DFT results

B2AlAs3 (space group #44) by vdW-DF → incompressibility 89 GPa
α-Ca by optB88-vdW → volume per atom 40.3 Å³ per atom [experiment: volume 43.34 Å³/atom (diffraction)]
Se2S10 (space group #12) by r²SCAN+D4 → magnetic moment per atom 0.00 μ_B/atom
InGaAl2P4 (space group #121) by r²SCAN+rVV10 → ρ 3.50 g cm⁻³, energy relative to competing phases 8 meV per atom, crystal binding energy relative to isolated atoms 3.99 eV atom⁻¹
K4TiMn2As4 (space group #112) by r²SCAN+rVV10 → ρ 3.53 g cm⁻³, crystal binding energy relative to isolated atoms 3.19 eV atom⁻¹
rock-salt SrTe, -1.2% (110) biaxial strain by GGA-PBE → volume per atom 37.4 Å³ per atom
Nb2CS2, sheet by rSCAN → DOS within ~0.4 eV of EF 0.294 states/eV per atom
Ge3Sn3N8 (space group #5) by GGA-PBEsol → hole effective mass mh* harmonically averaged over directions 1.487 m_e
BeZnS2 (space group #115), uniaxial strain ε = -1.2% along [100] by PET-OMAD-S (machine-learned potential) → direction-averaged lattice contribution to the thermal conductivity at 300 K 31.34 W m⁻¹ K⁻¹, basal-plane (⊥ c) lattice thermal conductivity at T = 300 K 35.72 W m⁻¹ K⁻¹, c-axis phonon thermal conductivity κph at T = 300 K 22.59 W m⁻¹ K⁻¹, mean phonon thermal conductivity κph at 300 K, excluding phonon-isotope scattering 35.00 W m⁻¹ K⁻¹
Rh4Ga5 (space group C2/m), (010) surface by PET-MAD → MLIP molecular adsorption energy of CO2 (MLIP-relaxed structures) -0.54 eV, MLIP energy of adjacent coadsorbed CO2 fragments (MLIP-relaxed structures) -0.71 eV
RbCdSb (space group #198), temperature: 300 by Boltzmann equation in PET-MAD, on a structure that the potential relaxed and DFT didn't → coherence (tunnelling) conductivity normalised to total κL at 300 K (BTE, MLIP force constants) 18 %, 4ph share of the total scattering rate of heat-carrying phonons at 300 K (phonon BTE with an ML potential) 8 %, phonon mean free path at 50% cumulative lattice thermal conductivity at 300 K (BTE, machine-learning potential) 10.2 nm
Y3Co3Si7 (space group Amm2) by r²SCAN → volume per atom 15.8 Å³ per atom
defect chalcopyrite ZnGa2Se4 by HSE → calculated direct band gap 2.58 eV [experiment: band gap 2.2 eV (defect chalcopyrite, 298 K, approximate)]
wurtzite BAs by GGA-PBEsol → frequency of the lowest Γ-point optical mode (negative values denote imaginary frequencies) 130.4 cm-1, direction-averaged lattice contribution to the thermal conductivity at 300 K 909.3 W m⁻¹ K⁻¹, basal-plane (⊥ c) lattice thermal conductivity at T = 300 K 983.1 W m⁻¹ K⁻¹, c-axis phonon thermal conductivity κph at T = 300 K 761.7 W m⁻¹ K⁻¹, mean phonon thermal conductivity κph at 300 K, excluding phonon-isotope scattering 1030 W m⁻¹ K⁻¹ [experiment: BAs (F-43m): thermal conductivity 1320 W/(m K) (295 K); BAs (cubic, F-43m): thermal conductivity 1300 W/(m K); BAs (zincblende, F-43m): thermal conductivity 1000 W/(m K) (single crystal, grown by CVT with NH4I)]
Ba2EuO3 (space group P-3m1) by r²SCAN+rVV10 → magnetic moment per atom 0.00 μ_B/atom
hexagonal La2O3 (space group P-3m1), +1% biaxial strain in the (0001) plane, other dimensions held by GGA-PBE → low-frequency dielectric constant 35.7 [experiment: unstrained La2O3 (P-3m1): static permittivity 30 (approximate value)]
CsCl-type YRh by GGA-PBE → volume per atom 20.3 Å³ per atom [experiment: volume 19.77 Å³/atom (diffraction)]
AuBO2 (space group #155) by GGA-PBE → ρ 2.86 g cm⁻³, energy relative to competing phases 142 meV per atom, crystal binding energy relative to isolated atoms 5.24 eV atom⁻¹
CsPO3 (space group P21/c) by HSE → low-frequency dielectric constant 6.4
W2SSe3 (space group P-6m2), neutral Se vacancy (site 1 of 3), 36-atom cell by r²SCAN+D3(BJ) → average nearest-neighbor outward relaxation at the defect site -0.091 Å, maximum change in position of a host atom 0.100 Å
WC-type MoC, at p = 20 GPa by GGA-PBEsol → intrinsic resistivity at 300 K 6.2 micro-ohm cm [experiment: MoC (fcc, Fm-3m) at ambient pressure: resistivity 49 μΩ cm]
TaIr (space group P4/mmm) by GGA-PBE → ρ 19.24 g cm⁻³, energy relative to competing phases -10 meV per atom, crystal binding energy relative to isolated atoms 8.33 eV atom⁻¹, electronic density of states at the Fermi level N(EF) 0.73 per eV per atom
NbPtSi (space group #62) by r²SCAN → ρ 11.52 g cm⁻³, energy relative to competing phases -109 meV per atom, crystal binding energy relative to isolated atoms 6.44 eV atom⁻¹, electronic density of states at the Fermi level N(EF) 0.49 per eV per atom
hcp Y (space group #194), at p = 4.5 GPa by BLYP → product of resistivity and electron mean free path in the ab plane 12.16 10⁻¹⁶ Ω m², ρλ along the c-axis 5.418 10⁻¹⁶ Ω m²
XeO2F2 (space group #42) by r²SCAN+D4 → ρ 4.15 g cm⁻³, energy relative to competing phases 525 meV per atom [experiment: XeO2F2 (solid, Pbcm): density 4.1 g/cm³]
RbCuO (space group #63) by r²SCAN → energy relative to competing phases 6 meV per atom
Ta2Co (space group #140) by r²SCAN → magnetic moment per atom 0.00 μ_B/atom
PdBe4Cd (space group F-43m) by r²SCAN → ΔHf -0.19 eV atom⁻¹
Ag3SeCl (space group R3) by HSE → calculated band gap Eg 1.49 eV
Ba2SnTcO6 (space group #123) by r²SCAN → ρ 7.15 g cm⁻³, energy relative to competing phases 16 meV per atom, crystal binding energy relative to isolated atoms 5.49 eV atom⁻¹
CsKPdAs2 (space group Cmcm) by r²SCAN → ρ 4.67 g cm⁻³, energy relative to competing phases -20 meV per atom, crystal binding energy relative to isolated atoms 2.93 eV atom⁻¹
cubic Si3N4 by HSE06@PBE → calculated lowest direct band-gap energy E_dir 4.793 eV [experiment: band gap 5.05 eV (γ, spinel, direct)]